Calculated properties

We ran HSE on Ag2SeO3 (space group P21/c) and found that its calculated direct gap Eg^dir is 3.43 eV and its calculated band-gap energy (incl. SOC) is 3.33 eV. As measured, it has a band gap of 3.72 eV (powder, diffuse reflectance).

When Mg6Se5S (space group C2/m) is calculated with r²SCAN, the centroid of the Mg-projected phonon DOS is 204 cm⁻¹, the centroid of the Se-projected phonon DOS is 135 cm⁻¹ and the centroid of the S-projected phonon DOS is 208 cm⁻¹.

We ran r²SCAN on La5PtGa2 (space group Pbam) and found that its reflectivity at 450 nm is 57 %, its reflectivity at 550 nm is 59 %, its reflectivity at 633 nm is 60 % and its reflectivity at 650 nm is 60 %.

We ran GGA-PBEsol on Ga5N2P2As (space group Imm2) and found that its lowest q = 0 optical phonon frequency ν_opt (minus sign if imaginary) is 66.32 cm⁻¹.

When Ag2CrO3 (space group Pnna) is calculated with PBE+U, the formation enthalpy is -1.05 eV per atom.

We ran HSE on Al in place of Ge at the interface of NiGe(212) on Ge(001) (1.55×10¹⁴ per cm²) (remark: the contact is strongly strained; an idealized interface; the same calculation in r2SCAN failed its lab check) and found that its ΔE vs. main interface site (Ge site, Ge interior) is 1.09 eV, its energy at the substitutional site in the third Ge atomic layer relative to the main interface site is 0.61 eV, its solute energy relative to the main interface site (substituted for Ge, second atomic layer on the NiGe side) is 0.00 eV and its energy at the Ge site in bulk NiGe relative to the main interface site is 0.14 eV.

We ran r²SCAN on Bi(SO4)F (space group C2/m) and found that its frequency ω of the strongest infrared-active mode is 944 cm⁻¹, its infrared intensity IIR of the strongest IR-active phonon is 1714 km/mol, its total IR intensity is 6395 km/mol and its wavenumber of the highest-lying longitudinal polar phonon is 1291 cm⁻¹.

When CaMgRh2Ge2 (space group P4mm) is calculated with r²SCAN, the average Ca Bader charge is 1.36 e, the average Mg Bader charge is 1.51 e, the average Rh Bader charge is -0.78 e and the average Ge Bader charge is -0.65 e.

When Fm-3m KBr(110) on Pnma Ca3AsN(100) is calculated with r2SCAN+rVV10 with HSE06 band edges, the barrier height for holes going from KBr to Ca3AsN is -5.01 eV and the barrier height for electrons going from Ca3AsN to KBr is -1.12 eV.

We ran r²SCAN on CeZnSn (space group P63/mmc) (remark: metallic, and in good metals electrons carry most of the heat) and found that its K/μ is 1.36, its longitudinal sound velocity is 4.18 km/s, its vt is 2.54 km/s, its mean sound velocity vm is 2.81 km/s, its θD is 284 K and its minimum lattice thermal conductivity is 0.59 W/(m K).

When K3HSe (space group Pm-3m) is calculated with r2SCAN + spin-orbit coupling, the spin-orbit splitting energy Δ0 of the valence band is 0.31 eV, the energy separation of the spin-split valence bands is 0.00 meV, the valence-band spin-splitting coefficient α is 0.00 eV Å, the conduction-band spin splitting Δc is 0.00 meV and the CB spin-splitting coefficient α is 0.00 eV Å.

We ran r2SCAN+U on KGe2V3O9 (space group P63/mmc) and found that its stiffness coefficient c11 is 197 GPa, its stiffness coefficient c12 is 70.2 GPa, its stiffness coefficient c13 is 55.4 GPa, its stiffness coefficient c33 is 191 GPa and its stiffness coefficient c44 is 34.7 GPa.

When chalcopyrite silver indium sulfide is calculated with r2SCAN shifted to the HSE06 gap, the long-wavelength limit of the optical refractive index n∞ is 2.47, the ion-clamped dielectric constant is 6.10, the refractive index at 589 nm is 2.66, the birefringence in the long-wavelength limit is 0.025, the Δn at 589 nm is 0.124 and the E_onset (direct absorption, α = 1/μm) is 1.58 eV. When it is measured, the refractive index is 2.5 (chalcopyrite).

We ran r2SCAN+rVV10 on P63/mmc Nb2GaC(0001) on P63/mmc Nb2AlC(0001) and found that its work of separation (WoS) is 6.06 J/m2, its minimum atom–atom distance between film and substrate is 3.07 Å and its contact potential difference V_CPD is -0.0275 eV.

We ran r2SCAN+rVV10 on a film of P63/mcm Zr5Al3C(10-10) on I-42d AgAlS2(101) and found that its minimum atom–atom distance between film and substrate is 2.34 Å and its interfacial dipole shift is 0.256 eV.

We ran r2SCAN+U on Ca3FeAlZr2SiO12 (space group I-42d) and found that its separation of the two highest valence bands in the VBM spin channel is 0.00 eV.

We ran GGA-PBEsol on HfTa3V6Si2 (space group P3m1) and found that its formation enthalpy is -0.35 eV per atom.

When LaBi2Cu2O4Te2 (space group I4/mmm) is calculated with r2SCAN+rVV10, the unscreened intraband plasma energy is 2.53 eV, the minimum Drude plasma frequency over polarization directions is 0.37 eV, the lowest plasmon frequency is 1.37 eV, the width of the transparency window above the plasmon is 0.36 eV, the solar-weighted absorptance of an optically thick sample is 69 % and the visible transmittance T_vis at a film thickness of 10 nm is 60 %.

We ran r²SCAN on Pd5AgZn4 (space group P4/mmm) and found that its modulus of elasticity in shear is 53.1 GPa, its Young's modulus of elasticity is 143 GPa, its Poisson's ratio ν is 0.35, its D_calc is 10.4 g/cc, its modulus of hydrostatic compression is 155 GPa and its elastic anisotropy (universal index) is 1.6.

We ran r2SCAN+rVV10 with HSE06 band edges on an Ibam Ba2ZnBi2(010)/P21/c TaON(100) heterostructure and found that its barrier height for holes going from Ba2ZnBi2 to TaON is 3.25 eV and its barrier height for electrons going from TaON to Ba2ZnBi2 is 0.207 eV.

We ran r2SCAN+U on Li4AgCu3F12 (space group Im-3) and found that its electron occupation of the 4d subshell per silver atom is 9.7, its centre of gravity of the occupied Ag 4d states with respect to the Fermi energy is -0.87 eV, its electron occupation of the 3d subshell per copper atom is 9.1, its centre of gravity of the occupied Cu 3d states with respect to the Fermi energy is -2.92 eV, its electron occupation of the 2p subshell per fluorine atom is 5.7 and its centre of gravity of the occupied F 2p states with respect to the Fermi energy is -2.76 eV.

When CaMgAgGa (space group F-43m) is calculated with MS2, the DOS within ~0.2 eV of EF is 0.463 states/eV per atom and the ⟨vF⟩ is 7.694 10⁵ m/s.

When the (103) surface of Pt7InSi2 (space group I4/mmm) is calculated with r²SCAN, the surface formation energy is 1.70 J/m2.

When hole carriers in KMgBO3 (space group P213) is calculated with HSE06 + spin-orbit coupling (remark: The holes are so heavy that they may hop rather than move in bands, which the calculation assumes), the maximum S²σ/τ at room temperature is 16 ×10¹⁰ W/(m K² s), the maximum S²σ/τ at 600 K is 16 ×10¹⁰ W/(m K² s) and the maximum S²σ/τ at 900 K is 15 ×10¹⁰ W/(m K² s).

We ran r²SCAN on La8Ga2Al (space group Immm) and found that its reflectivity at 450 nm is 65 %, its reflectivity at 550 nm is 66 %, its reflectivity at 633 nm is 66 % and its reflectivity at 650 nm is 66 %.

We ran r²SCAN on RbP4N7 (space group Pnma) and found that its minimum P–N interatomic distance is 1.57 Å and its minimum Rb–N interatomic distance is 2.95 Å.

We ran r2SCAN+rVV10 and r2SCAN on CsTmZnSe3 (space group Cmcm) and found that its conduction-band Fröhlich electron–phonon coupling constant is 2.07, its e⁻ polaron binding energy is 45 meV, its polaron effective mass m*p (electron) is 0.89 mₑ, its αh is 2.22, its polaronic binding energy of a hole is 48 meV and its m* (hole polaron) is 1.1 mₑ.

We ran r²SCAN on Li2PbGeS4 (space group I-42m) (remark: signs depend on the cell's orientation) and found that its second-harmonic generation coefficient d14 is -17.7 pm/V.

When Hf2Ni3IrSi4 (space group P-4m2) is calculated with r²SCAN, the 400–700 nm absorption cross section per volume of a sphere in water in the small-particle limit is 12 μm²/μm³ and the 700–1350 nm absorption cross section per volume of a sphere in water in the small-particle limit is 5.6 μm²/μm³.

We ran SevenNet-l3i5 (machine-learned potential) on Sc2SbBi (space group P63/mmc) (+0.5% biaxial strain in the (0001) plane) and found that its lowest q = 0 optical phonon frequency ν_opt (minus sign if imaginary) is 47.27 cm⁻¹.

We ran GGA-PBEsol on Cu2SnS2Se (space group Imm2) and found that its cell volume per atom is 20.5 Å³ per atom.

When Mn3Pd12Si (space group P4/mmm) is calculated with r²SCAN, the electron occupation of the 3d subshell per manganese atom is 5.4, the centre of gravity of the occupied Mn 3d states with respect to the Fermi energy is -2.87 eV, the electron occupation of the 4d subshell per palladium atom is 9.3, the centre of gravity of the occupied Pd 4d states with respect to the Fermi energy is -2.77 eV, the electron occupation of the 3p subshell per silicon atom is 2.5 and the centre of gravity of the occupied Si 3p states with respect to the Fermi energy is -4.59 eV.